Simulation summary

formula  symmetry  system  functional  remark  result  lab value
Ba3Al3Si2GeH3  R3, rhombohedral  -  GGA-PBEsol  doubtful  low-frequency dielectric constant 20.1  -
fluorite-type PtAl2  Fm-3m  +4.5% biaxial strain in the (110) plane, other dimensions held  MEAM (force field)  -  lowest zone-centre optic mode frequency (negative when imaginary) 202.7 cm-1  -
A15 Mo3Os  Pm-3n, cubic  -  GGA-PBE  -  average volume per atom 15.6 Å3/atom  volume = 15.33 Å³/atom (diffraction)
AuPH2  P41, tetragonal  -  r2SCAN+rVV10  -  ρ 6.24 g/cc; cohesive energy 3.06 eV/atom  -
ScGaO3  R32  -  LDA  -  effective mass of electrons 0.43 m₀  -
Mg2Ti4C3O3  P-3m1, trigonal  -  r²SCAN  -  average volume per atom 9.9 Å3/atom  -
cubic SrF2  Fm-3m  -2.4% biaxial strain in the (001) plane, other dimensions held  PET-OMat-S (machine-learned potential)  -  lowest zone-centre optic mode frequency (negative when imaginary) 225.1 cm-1  -
Ge2HS4Cl  P1, triclinic  -  r2SCAN+D4  -  exfoliation energy (E_exf) 8.3 meV/Å^2  -
Cr3Si-type Nb3Pt  -  -  GGA-PBE  -  shear modulus 82.1 GPa; Young's modulus 217 GPa  -
PbZrS2F2  P4mm, tetragonal  sheet, 3 layers  PBE+D3(BJ)  -  cleaving energy 1.19 J/m^2  -
β-TaNO  P21/c  (010) surface, 10.1 Å film  GGA-PBE  -  surface EA 2.58 eV  -
Na2TiS3  C2/m, monoclinic  -  DD-r2SCANH  -  calculated bandgap energy 2.19 eV  -
MnCo2  P-3m1, trigonal  -  LDA  -  reflectivity at 58.4 nm (TDDFT) 12.5 %; reflectivity at 30.4 nm (TDDFT) 0.92 %; TD-DFT optical penetration depth δp at λ = 58.4 nm 7.1 nm; TD-DFT optical penetration depth δp at λ = 30.4 nm 18.6 nm  -
alpha-dilithium oxide  -  +0.75% shear strain between [001] and [110]  GGA-PBEsol  -  lowest zone-centre optic mode frequency (negative when imaginary) 438.3 cm-1  -
LuCo3  R-3m, rhombohedral  -  r²SCAN  -  ρ 10.42 g/cc; cohesive energy 4.79 eV/atom  -
hexagonal diamond elemental silicon  P63/mmc, hexagonal  +3% biaxial strain in the (10-10) plane  GGA-PBE  -  energy relative to the unstrained structure 22.55 meV/atom; mean in-plane stress (negative in compression) 5.617 GPa  -
KCu4S3  P4/mmm, tetragonal  -  r2SCAN+rVV10  -  ΔEf -0.53 eV/atom  -
erbium orthoaluminate (ErAlO3)  P63/mmc, hexagonal  -  HSE  4f levels left out  calculated bandgap energy 5.57 eV  -
CsCuTeO3  P21/m, monoclinic  temperature: 300  r²SCAN  -  max. principal κL (300 K, BTE, r2SCAN) 0.77 W/(m K); lattice thermal conductivity along the least conductive direction at 300 K (BTE, r2SCAN) 0.39 W/(m K); r2SCAN Boltzmann-transport lattice thermal conductivity anisotropy (highest/lowest direction) at 300 K 1.99; direction-averaged phonon thermal conductivity of the isotopically pure crystal at 300 K from the Boltzmann transport equation with r2SCAN 0.60 W/(m K); mean relative phonon linewidth at 300 K (r2SCAN) 6.9 %; off-diagonal share of κ_lat at 300 K with the r2SCAN meta-GGA 33 %  -
Hf3Ta2Pt3  P63/mcm, hexagonal  -  GGA-PBE  -  net magnetization 0.00 Bohr magnetons per atom  -
hcp rhenium  P63/mmc, hexagonal  at 6 GPa  LAK  -  density of electronic states g(E) within roughly 0.2 eV on either side of the Fermi level 0.752 states/eV per atom; average Fermi velocity 5.770 10⁵ m/s  -
Mg2VN3  Cmcm, orthorhombic  -  r²SCAN  -  ΔEf -1.12 eV/atom  -
Na2H(OH)  Pma2  -  GGA-PBE  -  average volume per atom 14.4 Å3/atom  -
TiSiPo  P4/nmm  -  PBEsol with the coupling to phonons  -  Sommerfeld constant γ 3.13 mJ/(mol K²)  -